DFT results

## Cu₂HgSnSe₃S (Cm, #8)
r2SCAN results
density of states at the Fermi level: 0.006 per eV per atom

## HfTa₄Nb₃ (P4/mmm, #123)
r2SCAN results
Vzz(Hf): -2.29 ×10²¹ V/m²
ηQ(Hf): 0.00
magnitude of e²qQ/h at the Hf site: 186 MHz
maximum hafnium nuclear quadrupole resonance (NQR) frequency: 39.9 MHz
Vzz(Ta): -5.05 ×10²¹ V/m²
ηQ(Ta): 0.40

## Ag₂ZnSiO₄ (Pc, #7), holes
r2SCAN + spin-orbit coupling results
remark: The undoped crystal's own electrons and holes change the coefficient by 10 μV/K or more up to 10¹⁹ per cm³ at 900 K, and the second set's often at heavier doping and lower temperature too. Those values, of which some even have their sign reversed, hang on the gap, and on giving electrons and holes the same relaxation time. r2SCAN usually makes a gap too narrow. HSE06 gives these bands a gap of 2.18 eV; The holes are so heavy that they may hop rather than move in bands, which the calculation assumes
thermopower S with 1e+18 carriers/cm³ at 900 K: -410 μV/K
thermopower S with 1e+19 carriers/cm³ at 900 K: 531 μV/K
thermopower S with 1e+20 carriers/cm³ at 900 K: 457 μV/K
thermopower S with 1e+21 carriers/cm³ at 900 K: 260 μV/K

## C₁₂H₈MnN₂Se₃Sn (P1̄, #2)
r2SCAN+rVV10 results
mean Bader atomic volume of nitrogen: 13.6 Å3
mean Bader atomic volume of hydrogen: 6.7 Å3
mean Bader atomic volume of manganese: 13.1 Å3
mean Bader atomic volume of tin: 20.6 Å3
mean Bader atomic volume of carbon: 10.4 Å3
mean Bader atomic volume of selenium: 38.7 Å3

## La2CuAu3Si4 (P-4m2)
r2SCAN results
Fermi-level density of states g(EF) in the presence of SOC: 0.35 per eV per atom

## silicon dioxide (P6₃22, #182), uniaxial strain ε = -0.8% along [0001]
non-SCC DFTB (tight binding) results
cell volume per atom: 14.7 Å³ per atom
experiment: unstrained SiO2 (P3221): volume = 12.54 Å³/atom (diffraction)

## ZrCrSi₂ (Pbam, #55)
r2SCAN results
G: 112 GPa
E: 264 GPa
Poisson ratio: 0.18
density ρ: 5.47 g/cm3
bulk modulus: 134 GPa
universal anisotropy index A^U: 0.06

## Sr5Ti2N6 (C2/c)
r2SCAN results
per-atom electron population of the occupied Ti(3d) states: 2.5
occupied Ti 3d band centre relative to the VBM: -1.86 eV
per-atom electron population of the occupied N(2p) states: 4.5
occupied N 2p band centre relative to the VBM: -1.32 eV

## Eu2AsBr (R-3m)
HSE06 results
calculated minimum direct energy gap: 0.89 eV

## Ca₂PH (R3̄m, #166)
r2SCAN results
density ρ: 2.11 g/cm3
energy above the lowest-energy combination of other phases: 149 meV atom⁻¹
cohesive energy: 3.44 eV/atom

## Au₄Al (Cmmm, #65)
r2SCAN results
Vzz(Al): 1.00 ×10²¹ V/m²
ηQ(Al): 0.00
magnitude of e²qQ/h at the Al site: 3.56 MHz
maximum aluminum nuclear quadrupole resonance (NQR) frequency: 1.07 MHz

## K₂MgSnTe₄ (I4̄2m, #121)
r2SCAN + spin-orbit coupling results
valence-band spin splitting: 29 meV
spin-orbit-induced spin splitting in the conduction band: 0.00 meV
spin-splitting strength α in the conduction band: 0.08 eV Å

## InGa2P3 (P63mc)
r2SCAN results
remark: doubtful
lattice contribution to the c-axis thermal conductivity at 300 K: 35.17 W/m·K

## C₁₈H₁₄F₂N₂Si (P1̄, #2)
r2SCAN+rVV10 results
cell volume per atom: 10.0 Å³ per atom

## Tl₂ReCl₆ (Fm3̄m, #225), Zn incorporated on the Tl sublattice (Zn_Tl), 1 of 8 replaced
LDA results
remark: not the ground state
total magnetization of the cell: 11 μB
highest spin magnetic moment among all atomic sites: 2.061 μB

## lanthanum trifluoride (P6₃cm, #185), CB electrons
r2SCAN + spin-orbit coupling results
remark: The electrons are so heavy that they may hop rather than move in bands, which the calculation assumes
maximum S²σ/τ at 300 K: 2.3 ×10¹⁰ W/(m K² s)
maximum S²σ/τ at 600 K: 1.2 ×10¹⁰ W/(m K² s)
maximum S²σ/τ at 900 K: 0.81 ×10¹⁰ W/(m K² s)

## LaPdZn₁₁ (C2/m, #12)
r2SCAN results
lightness (L*): 86
a*: -2
CIE b*: 2
C*: 2

## InNbTeO₅(TeO₃) (Pca2₁, #29), absolute temperature 300 K
r2SCAN results
lattice thermal conductivity: 1.5 W/m·K
isotope-pure lattice thermal conductivity (LTC): 1.5 W/m·K
lattice thermal conductivity at a grain size of 100 nm: 1.4 W/m·K
thermal diffusivity α (lattice only): 0.63 mm²/s
volumetric heat capacity at constant volume: 2.39 MJ/(m³ K)
heat-capacity-weighted anharmonic linewidth-to-frequency ratio in percent: 3.1

## La₃Pd₃Ga₈ (Immm, #71)
r2SCAN results
G: 44.5 GPa
E: 115 GPa
Poisson ratio: 0.29
density ρ: 7.83 g/cm3
bulk modulus: 90.1 GPa
universal anisotropy index A^U: 0.40

## Mn₂Ni₉Sn (P4/mmm, #123)
r2SCAN results
slope of ln(magnetic moment) vs. ln(volume): 0.72
bulk modulus: 184 GPa

## TiPd₃ (P6₃/mmc, #194)
r2SCAN results
per-atom electron population of the occupied Ti(3d) states: 2.7
centre of gravity of the occupied Ti 3d states with respect to the Fermi energy: -2.68 eV
per-atom electron population of the occupied Pd(4d) states: 9.3
centre of gravity of the occupied Pd 4d states with respect to the Fermi energy: -3.52 eV

## CaV₄O₁₀ (Pmm2, #25)
HSE06 results
calculated minimum direct energy gap: 1.69 eV

## amorphous Zr51Bi30Ti19 oxide
r2SCAN with HSE06's shift results
remark: a learned potential made the glass
calculated Tauc band gap: 3.81 eV
refractive index at 633 nm: 2.300

## CeFe₂Al₁₀ (Cmcm, #63), (110) surface plane, half a layer of Al termination above Al
r2SCAN results
electron work function: 4.32 eV